r²SCAN gives Pb2MgTeO6 in Fm-3m (remark: has imaginary modes; without LO-TO splitting) a top zone-centre optical mode of 769 cm^-1. Experimentally, Pb2MgTeO6 (Fm-3m) has a highest zone-centre phonon of 761 cm⁻¹ (powder, Raman).

r²SCAN gives Lu$_2$Ni$_2$Al in #71 (remark: without LO-TO splitting) a top zone-centre optical mode of 322 cm^-1.

r²SCAN predicts that CZSiS in #7 (biaxially strained by +1.2% in the (100) plane) (remark: without LO-TO splitting) has a top zone-centre optical mode of 503 cm^-1.

N12 gives zinc germanium dinitride in #194 (remark: doubtful: the cell isn't fully relaxed; without LO-TO splitting) a top zone-centre optical mode of 950 cm^-1. Experimentally, ZnGeN2 (Pna21) has a highest zone-centre phonon of 785.9 cm⁻¹ (single crystal, polarized micro-Raman).

PBEsol gives CaSn2 in P-3m1 (+3% uniaxial strain along [11-20]) (remark: without LO-TO splitting) a top zone-centre optical mode of 161 cm^-1.

SOGGA11 gives Hg$_2$ZnSeTe$_2$ in #44 (uniaxial [100] strain of -2.4%) (remark: without LO-TO splitting) a top zone-centre optical mode of 172 cm^-1.

r²SCAN gives ScZrN$_2$ in #166 (remark: without LO-TO splitting) a top zone-centre optical mode of 582 cm^-1.

PET-OMat-S (machine-learned potential) gives MgPtPd2 in P4/mmm (+2% biaxial strain in the (001) plane) (remark: without LO-TO splitting) a top zone-centre optical mode of 256 cm^-1.

PET-OMAD-S (machine-learned potential) predicts that W$_3$Cu in #223 (remark: without LO-TO splitting) has a top zone-centre optical mode of 242 cm^-1.

r²SCAN predicts that GaNbF$_6$ in #148 (remark: has imaginary modes; without LO-TO splitting) has a top zone-centre optical mode of 660 cm^-1.

PBEsol gives V$_2$Ru$_3$Zn in #123 (uniaxial [001] strain of -0.8%) (remark: without LO-TO splitting) a top zone-centre optical mode of 285 cm^-1.

r2SCAN+rVV10 predicts that NbS2Cl2 in C2/m (remark: without LO-TO splitting) has a top zone-centre optical mode of 599 cm^-1.

r²SCAN gives Hg2WO4 in C2/c (remark: without LO-TO splitting) a top zone-centre optical mode of 909 cm^-1.

SevenNet-0 (machine-learned potential) predicts that post-aragonite SrCO3 in Pmmn (remark: without LO-TO splitting) has a top zone-centre optical mode of 1468 cm^-1. Experiment gives SrCO3 (Pnma) a highest zone-centre phonon of 1546 cm⁻¹ (298 K, Raman spectroscopy).

r²SCAN predicts that MgCaGe$_2$P$_4$ in #82 (remark: without LO-TO splitting) has a top zone-centre optical mode of 398 cm^-1.

rVV10 gives HfZrSnSe6 in P312 (-1.5% biaxial strain in the (0001) plane) (remark: without LO-TO splitting) a top zone-centre optical mode of 224 cm^-1.

PET-OMat-S (machine-learned potential) gives Fe$_2$Ir in #12 (remark: without LO-TO splitting) a top zone-centre optical mode of 295 cm^-1.

PBEsol predicts that AuScS$_2$ in #166 (remark: without LO-TO splitting) has a top zone-centre optical mode of 418 cm^-1.

r2SCAN+rVV10 predicts that BaAg2GeSe2S2 in C2 (remark: without LO-TO splitting) has a top zone-centre optical mode of 381 cm^-1.

MEAM (force field) gives L12 TiPd3 in Pm-3m (-2.4% biaxial strain in the (111) plane) (remark: without LO-TO splitting) a top zone-centre optical mode of 286 cm^-1.

MACE-MPA-0 (machine-learned potential) predicts that YZrAl in #129 (remark: without LO-TO splitting) has a top zone-centre optical mode of 218 cm^-1.

r²SCAN gives BaYSe$_2$F in #123 (remark: without LO-TO splitting) a top zone-centre optical mode of 423 cm^-1.

optPBE-vdW predicts that aluminium monosulfide in #194 (at 3 GPa) (remark: without LO-TO splitting) has a top zone-centre optical mode of 505 cm^-1.

PET-OMat-S (machine-learned potential) gives Ga$_7$N$_6$Sb in #160 (remark: without LO-TO splitting) a top zone-centre optical mode of 679 cm^-1.

PBEsol predicts that Hf$_2$ZrPd$_4$Ge$_2$Si$_2$ in #71 (remark: without LO-TO splitting) has a top zone-centre optical mode of 378 cm^-1.

rVV10 predicts that InSbSeTe$_2$ in #12 (remark: without LO-TO splitting) has a top zone-centre optical mode of 166 cm^-1.

r2SCAN+rVV10 gives Y$_4$GeTe$_4$ in #12 (remark: without LO-TO splitting) a top zone-centre optical mode of 195 cm^-1.

r²SCAN gives Sc2S3 in C2/m (remark: without LO-TO splitting) a top zone-centre optical mode of 356 cm^-1.

r2SCAN+U predicts that CoTi$_4$(PO$_4$)$_6$ in #148 (remark: without LO-TO splitting) has a top zone-centre optical mode of 1266 cm^-1.

r²SCAN gives Tl2CuAsO4 in P21 (remark: without LO-TO splitting) a top zone-centre optical mode of 832 cm^-1.

r²SCAN gives RbAgTiF$_6$ in #149 (at the lattice parameters of KAgTiF$_6$) (remark: without LO-TO splitting) a top zone-centre optical mode of 603 cm^-1.

r²SCAN predicts that RhSbO$_4$ in #14 (remark: without LO-TO splitting) has a top zone-centre optical mode of 768 cm^-1.